HSE06 gives Tl2CdBr2Cl2 (space group Ama2) a calculated least direct gap of 3.75 eV, a calculated band gap with spin-orbit coupling of 3.32 eV and a calculated least direct gap with spin-orbit coupling of 3.37 eV.

HSE06 predicts that AlIn₂O₆V (space group R3) has a calculated least direct gap of 2.71 eV.

HSE06 predicts that Na2Si2O5 (space group P21) has a calculated least direct gap of 6.37 eV.

HSE06 gives Tl2SnClF5 (space group I4mm) a calculated least direct gap of 5.16 eV, a calculated band gap with spin-orbit coupling of 4.73 eV and a calculated least direct gap with spin-orbit coupling of 4.98 eV.

r2SCAN predicts that SrMgAsH (space group P4/nmm) has a calculated least direct gap of 1.87 eV.

r²SCAN+U gives CeCl₆Na₂Rb (space group R3) a calculated least direct gap of 2.16 eV.

HSE06 gives Mg₃N₆Ti₂V (space group P1̄) a calculated least direct gap of 1.46 eV.

HSE06 predicts that Cs₂F₇TlZn₂ (space group I4/mmm) has a calculated least direct gap of 5.92 eV, a calculated band gap with spin-orbit coupling of 5.48 eV and a calculated least direct gap with spin-orbit coupling of 5.69 eV.

HSE06 predicts that LaNa₃Se₆Sm₂ (space group C2/m) (remark: 4f levels left out) has a calculated least direct gap of 3.01 eV.

HSE06 gives Pb9(ClO4)2F16 (space group R-3) a calculated least direct gap of 6.18 eV, a calculated band gap with spin-orbit coupling of 5.77 eV and a calculated least direct gap with spin-orbit coupling of 5.83 eV.

r²SCANh gives calcium titanate (space group R3̄c) a calculated least direct gap of 3.64 eV and a density of 4.06 g/cm³. Experiment gives CaTiO3 (orthorhombic perovskite, Pnma) a smallest direct gap of 3.5 eV (Gamma-Gamma, approximate). Experiment gives CaTiO3 (perovskite, Pnma) a density of 4 g/cm³ (specific gravity).

HSE06 gives C15H14N4O4 (space group P-1) a calculated least direct gap of 2.61 eV and a calculated band gap with spin-orbit coupling of 2.56 eV.

HSE06 predicts that Be₂S₂₀Si₉ (space group I4̄2m) has a calculated least direct gap of 4.03 eV, a density of 2.03 g/cm³ and an energy above competing phases of 37 meV/atom.

r²SCAN+rVV10 gives YPSe3 (space group P21) a calculated least direct gap of 1.72 eV.

HSE06 predicts that Cs2S2O8 (space group P21/c) has a calculated least direct gap of 6.27 eV and a calculated band gap with spin-orbit coupling of 6.27 eV.

r²SCAN+rVV10 gives C16H8F2N2O2 (space group P21/c) a calculated least direct gap of 1.02 eV. As measured, C16H8F2N2O2 (P21/c) has an optical gap of 1.66 eV (film, 20 nm, UV-vis absorption).